[r2SCAN+rVV10] K2PdBr4 (P4/mmm): lowest optical vibration at Γ = 54 cm⁻¹, highest vibration at Γ, with the longitudinal shift = 255 cm⁻¹
[BLYP] niobium monocarbide (NbC) (P6_3/mmc): volume = 12 Å³ per atom [measured: NbC (Fm-3m): volume = 11.16 Å³/atom (diffraction)]
[r2SCAN+rVV10] chalcopyrite cadmium tin arsenide: density = 5.66 g/cm³, energy above competing phases = -53 meV/atom, cohesive energy = 2.91 eV/atom, states at Fermi level = 0.00 per eV per atom [measured: density = 5.71 g/cm³ (chalcopyrite, 298 K)]
[r2SCAN] tungsten oxytribromide (WOBr3) (C2/m): electronic permittivity = 5.62, lowest optical vibration = 27 cm⁻¹, highest vibration at Γ, with the longitudinal shift = 758 cm⁻¹, largest principal refractive index = 2.64, largest principal Born charge of W = 10.87 e
[PBEsol] defect chalcopyrite cadmium indium telluride (I-4) (remark: without LO-TO splitting): top optical phonon = 173 cm⁻¹ [measured: CdIn2Te4 (I-42m): highest zone-centre phonon = 169 cm⁻¹ (infrared reflectivity)]
[PBEsol+DMFT at 600 K] NaMn2O3(OH) (P2_1/m), double counting: following, kelvin: 600: magnetic ions' share of the states at the poorer edge of the gap by DMFT, taken as 0 if there is no gap or a wide band sets it = 65 %
[PBEsol] NaLuO2 (R-3m): mean linear thermal expansion at 300 K in the full quasi-harmonic approximation by PBEsol = 16.4 10⁻⁶/K, share of the other modes' expansion at 300 K that stiffening modes cancel, by PBEsol = 0.0 %
[mBJ] Cs2PtC2 (P-3m1): theoretical band gap = 1.4 eV
[r2SCAN] CsCl-type YCu, (110) facet: surface energy = 1.2 J/m²
[PBEsol] CoBi2FeO6 (C2/m): density = 9.364 g/cm³, mean distance to the nearest neighbour = 1.973 Å, lattice constant a = 5.547 Å, lattice constant b = 5.319 Å, lattice constant c = 7.558 Å, β of the conventional cell = 90.11 °
[r2SCAN] Nb3P2Se5 (I4mm): theoretical least direct gap = 1.11 eV
[PBEsol with the coupling to phonons] YPd2Al3 (P6/mmm): Sommerfeld coefficient γ = 8.03 mJ/(mol K²)
[PET-OMAD-S (machine-learned potential)] 3R-cuprous aluminate, biaxially strained by -0.5% in the (0001) plane: lowest optical phonon at the zone centre (negative if imaginary) = 141.8 cm⁻¹, mean lattice thermal conductivity at 300 K = 51.44 W/(m K), lattice thermal conductivity across the c axis at 300 K = 47.68 W/(m K), lattice thermal conductivity along the c axis at 300 K = 58.95 W/(m K), mean lattice thermal conductivity at 300 K with a single isotope of each element = 52.09 W/(m K) [measured: unstrained CuAlO2 (delafossite, R-3m): thermal conductivity = 3.5 W/(m K) (298 K), thermal conductivity = 3.5 W/(m K) (298 K, bulk material)]
[HSE06] AuScO2 (R-3m): theoretical least direct gap = 2.95 eV, density = 8.23 g/cm³, energy above competing phases = 18 meV/atom
[AM05] CuAu-type In0.5Ga0.5P, +2% biaxial strain in (001), no Poisson relaxation: hole mass (harmonic mean over directions) = 0.143 m_e, energy relative to the unstrained cell = 8.558 meV/atom, mean in-plane stress, positive in tension = 2.961 GPa
[r2SCAN+rVV10] ordered RbI0.75Br0.25 (R-3m): volume = 46 Å³ per atom